DFT results

trigonal Zn2SrAs2 in P-3m1 / r2SCAN / percent change in lattice parameter a per 1% change in volume: 0.32 / percentage change in lattice constant c for a volume change of 1%: 0.36
orthorhombic CoFe7 in Pmmm / r2SCAN / enthalpy of formation: -0.07 eV per atom
O'-form P2O5 / GW (G0W0@r2SCAN) / calculated bandgap energy: 9.40 eV [observed: P2O5 (amorphous): optical gap = 8.6 eV (UV absorption edge)]
monoclinic FeMgK2Cl6 in C2/m / r2SCAN+U shifted to the HSE06 gap / zero-frequency electronic refractive index: 1.71 / optical permittivity ε_opt: 2.94 / refractive index n (λ = 589 nm): 1.74 / Δn(λ → ∞): 0.014 / optical birefringence at 589 nm: 0.017 / Abbe value: 40
SrScF5 in Immm / PBEsol (remark: doubtful) / m_h* (harmonic average over directions): 6.694 m0
Rb2SnO2 in P212121 / HSEsol (remark: without LO-TO splitting) / ω_max(Γ): 646 cm^-1
tetragonal CoTa4Si in P4/mcc / r2SCAN / interband contribution to ε_2 at 0.5 eV: 63 / interband contribution to ε_2 at 0.75 eV: 38 / interband contribution to ε_2 at 1 eV: 42 / interband contribution to ε_2 at 1.25 eV: 36 / interband contribution to ε_2 at 1.5 eV: 27 / interband contribution to ε_2 at 2 eV: 25
InGa4Al3Sb8 in R3m / PET-OMat-S (machine-learned potential) / enthalpy of formation: -0.13 eV per atom
monoclinic MoMg2O5 in Cc / r2SCAN / average volume per atom: 11.1 Å3/atom
cubic Mg4Te3S in P-43m / r2SCAN+rVV10 / shear elastic modulus: 15 GPa / Young's modulus (Y): 39 GPa
double perovskite NbAlSr2O6, +0.75% isotropic strain within the (111) plane / HSE06 / lattice parameter a: 7.799 Å / density: 5.478 g cm⁻³ / average distance from each atom to its closest neighbor: 2.092 Å / minimum distance from O to its nearest neighbors: 1.923 Å / maximum distance from O to its first-shell neighbors: 1.976 Å / strain perpendicular to the (111) plane: -0.404 % [observed: unstrained NbAlSr2O6 (Fm-3m): a = 7.786 Å (experimental cell edge)]
Pd5Cu2Si in Pbam / r2SCAN / nearest-neighbour bond length d(Pd–Si): 2.38 Å / nearest-neighbour bond length d(Pd–Cu): 2.57 Å